DFT results

Mg-Rh-In compound Mg<sub>2</sub>Rh<sub>3</sub>In [Cmmm]
functional: DFT (r2SCAN)
intensity reflection coefficient at 450 nm: 53 %
intensity reflection coefficient at 550 nm: 53 %
intensity reflection coefficient at 633 nm: 55 %
intensity reflection coefficient at 650 nm: 56 %

Ca<sub>2</sub>Pd<sub>4</sub>InAs<sub>3</sub> (calcium palladium indium arsenide) [P-4m2]
functional: DFT (r2SCAN)
CIELAB lightness: 77
a*: 1
CIELAB yellow-blue coordinate b*: 23
metric chroma C*<sub>ab</sub>: 23

NbNi<sub>6</sub>Te<sub>2</sub> (niobium nickel telluride) [I4mm]
functional: DFT (r2SCAN)
ε<sub>2</sub>^inter(3 eV): 16
ε<sub>2</sub>^inter(5 eV): 7.2

Li7O2Cl3 [I4/mmm]
functional: DFT (r2SCAN)
first-neighbor distance r(Li–O): 1.89 Å
first-neighbor distance r(Li–Cl): 2.52 Å

Rh2CuGa [Fm-3m], (111) surface, ending in Rh over Cu
functional: DFT (r2SCAN)
work function: 4.66 eV

ordered Sc<sub>2</sub>S<sub>2</sub>Te<sub>0.5</sub>Se<sub>0.5</sub> [C2/m]
functional: HSE06+D3
computed bandgap energy: 2.11 eV

YCu<sub>2</sub>ScTe<sub>4</sub> (yttrium copper scandium telluride) [P2/m], mobile electrons
functional: r2SCAN + spin-orbit coupling
remark: The undoped crystal's own electrons and holes change the coefficient by 10 μV/K or more up to 10¹⁸ per cm³ at 300 K, up to 10¹⁹ at 600 K and up to 10²⁰ at 900 K, and the second set's often at heavier doping and lower temperature too. Those values, of which some even have their sign reversed, hang on the gap, and on giving electrons and holes the same relaxation time. r2SCAN usually makes a gap too narrow. HSE06 gives these bands a gap of 0.49 eV
300 K Seebeck coefficient when doped to 1e+18 carriers per cubic centimeter: -238 μV K⁻¹
300 K Seebeck coefficient when doped to 1e+19 carriers per cubic centimeter: -183 μV K⁻¹
300 K Seebeck coefficient when doped to 1e+20 carriers per cubic centimeter: -62 μV K⁻¹
300 K Seebeck coefficient when doped to 1e+21 carriers per cubic centimeter: -61 μV K⁻¹

ZnSe<sub>0.036</sub>O<sub>0.964</sub> [P6<sub>3</sub>mc], chemically disordered alloy
functional: DFT (r2SCAN)
ΔH<sub>mix</sub>: 20.0 meV atom⁻¹
enthalpic interaction parameter: 1.161 eV per shared site
mass density: 5.75 g cm⁻³
relative volume deviation from Vegard's law: -0.3 %

bulk 2H-tungsten(IV) selenide, silicon hopping between interstitial positions, doubly positive
functional: DFT (r2SCAN)
energy barrier for migration within the (0 0 1) plane: 1.14 eV
migration barrier ΔE<sub>m</sub> in all three dimensions (upper limit): 2.45 eV

CsK<sub>2</sub>FeH<sub>6</sub> (cesium potassium iron hydride) [I4/mmm]
functional: DFT (r2SCAN)
ΔE<sub>f</sub>: -0.17 eV/atom

Cu2SnSeS2 [Cmc21], (310) surface
functional: r2SCAN+rVV10
γ<sub>surf</sub>: 0.48 J/m^2

HgAg<sub>2</sub>SiTe<sub>4</sub> [I-42m]
functional: r2SCAN + spin-orbit coupling
remark: The undoped crystal's own electrons and holes change the coefficient by 10 μV/K or more up to 10¹⁸ per cm³ at 300 K, up to 10¹⁹ at 600 K and up to 10²⁰ at 900 K, and the second set's often at heavier doping and lower temperature too. Those values, of which some even have their sign reversed, hang on the gap, and on giving electrons and holes the same relaxation time. r2SCAN usually makes a gap too narrow. HSE06 gives these bands a gap of 0.48 eV
σ/τ (undoped, 300 K): 0.13 ×10¹⁸ per Ω m s
σ/τ (undoped, 600 K): 0.76 ×10¹⁸ per Ω m s
σ/τ (undoped, 900 K): 2.2 ×10¹⁸ per Ω m s

Na2Yb2B2TeO10 [P21/c]
functional: DFT (r2SCAN)
atomic volume: 11.7 Å³ per atom
expt.: volume = 11.72 Å³/atom (293 K, diffraction)

Sr2AgAl7 [P-4m2]
functional: DFT (r2SCAN)
G: 36.6 GPa
Young's modulus: 91.3 GPa
Poisson's ratio (μ): 0.25
mass density: 3.56 g cm⁻³
bulk modulus (K): 59.9 GPa
universal anisotropic index: 0.08

NaCrP2S6 [P21/c]
functional: DFT (r2SCAN)
K<sub>0</sub>: 17 GPa

orthorhombic BaSi<sub>2</sub>O<sub>5</sub> (100) with a cubic HfN (100) overlayer
functional: r2SCAN+rVV10
minimum atom–atom distance between film and substrate: 2.41 Å
interface dipole Δ: 2.52 eV

CsCl-type thallous chloride
functional: r2SCAN+rVV10
atomic volume: 27.3 Å³ per atom
expt.: volume = 29.68 Å³/atom (diffraction)

Li<sub>2</sub>AgPaSe<sub>4</sub> (lithium silver protactinium selenide) [P2/m]
functional: r2SCAN shifted to the HSE06 gap
refractive index in the long-wavelength limit: 2.83
electronic dielectric constant: 8.01
index of refraction at 589 nm: 3.02
Δn(λ → ∞): 0.396
refractive-index anisotropy at 589 nm: 1.011
direct optical absorption onset E<sub>onset</sub> at 1 μm⁻¹: 1.48 eV

Sc<sub>3</sub>NiC<sub>4</sub> (scandium nickel carbide) [Immm]
functional: DFT (r2SCAN)
ħω_p (intraband, unscreened): 2.65 eV
lowest unscreened intraband plasma energy over electric-field directions: 1.61 eV
lowest plasmon frequency: 13.13 eV
−Re(ε)/Im(ε) at a wavelength of 633 nm: 0.16
fraction of incident sunlight absorbed by an opaque specimen: 52 %
fraction of daylight transmitted by a 10-nm-thick film: 45 %

Li2O2 [Pnma], at 300 K
functional: DFT (r2SCAN)
κ<sub>L</sub> along a: 6.0 W/mK
lattice thermal conductivity along the b axis: 9.1 W/mK
lattice thermal conductivity along the c axis: 5.7 W/mK

Ti-Ni-Al compound TiNi<sub>3</sub>Al<sub>2</sub> [P-3m1]
functional: DFT (r2SCAN)
CIELAB lightness: 73
a*: 0.00
CIELAB yellow-blue coordinate b*: -4
metric chroma C*<sub>ab</sub>: 4

ThAs<sub>8</sub>O<sub>18</sub> [C2/c]
functional: DFT (r2SCAN)
As 4p PDOS per atom integrated over occupied states: 1.4
occupied As 4p band center relative to the valence band maximum: -4.35 eV
O 2p PDOS per atom integrated over occupied states: 4.9
occupied O 2p band center relative to the valence band maximum: -2.80 eV

KRbI2O6 [Pm]
functional: mBEEF
effective mass of electrons: 0.54 m0

Ba<sub>3</sub>Sb<sub>2</sub>S<sub>4</sub>Te<sub>2</sub> [R-3m]
functional: r2SCAN+rVV10
computed bandgap energy: 0.71 eV

ordered Hf<sub>0.5</sub>Ti<sub>0.5</sub>Fe<sub>2</sub>Al [P4/mmm], 1 + 1 superlattice
functional: PBEsol+DMFT
largest screened d-shell local moment in the paramagnetic phase: 0.452 Bohr magnetons
maximum equal-time d-shell moment: 1.721 Bohr magnetons
quasiparticle mass enhancement factor m*/m<sub>b</sub>: 1.549

rhombohedral Sb (0001)/orthorhombic GeS (100) interface
functional: r2SCAN+rVV10 with HSE06 band edges
remark: this method failed a lab check: a barrier's change between two metals on one substrate
electron barrier height: 0.81 eV
hole barrier height: 0.87 eV

Sr-Mg-Al compound SrMg<sub>4</sub>Al [Pmma]
functional: DFT (r2SCAN)
principal EFG component V<sub>zz</sub> at the Sr site: 3.23 ×10²¹ V/m²
η<sub>Q</sub>(Sr): 0.35
absolute value of the nuclear quadrupole coupling constant of strontium: 23.8 MHz
highest-frequency Sr NQR line: 3.93 MHz
principal EFG component V<sub>zz</sub> at the Al site: -1.15 ×10²¹ V/m²
η<sub>Q</sub>(Al): 0.01

ordered CdSnSe<sub>1.25</sub>S<sub>0.25</sub>Te<sub>0.5</sub> [I4mm]
functional: SevenNet-l3i5 (machine-learned potential)
atomic volume: 27.1 Å³ per atom

Y-Ni-Zn compound YNi<sub>5</sub>Zn<sub>7</sub> [Imm2]
functional: DFT (r2SCAN)
G: 55.2 GPa
Young's modulus: 145 GPa
Poisson's ratio (μ): 0.32
mass density: 7.99 g cm⁻³
bulk modulus (K): 132 GPa
universal anisotropic index: 0.93

Y-Ni-Al compound YNi<sub>3</sub>Al<sub>4</sub> [Im-3m]
functional: DFT-PBEsol
atomic volume: 14.7 Å³ per atom

Fr<sub>3</sub>KBr<sub>4</sub> (francium potassium bromide) [Cmmm], -3% uniaxial strain along [010]
functional: v2-sregTM
remark: doubtful
hole effective mass m<sub>h</sub>* harmonically averaged over directions: 1.271 m0

Ac<sub>2</sub>MnFeO<sub>6</sub> (actinium manganese iron oxide) [Cmmm]
functional: hybrid DFT (HSE06)
computed smallest direct gap: 2.67 eV
bandgap calculated with spin–orbit coupling (SOC): 2.45 eV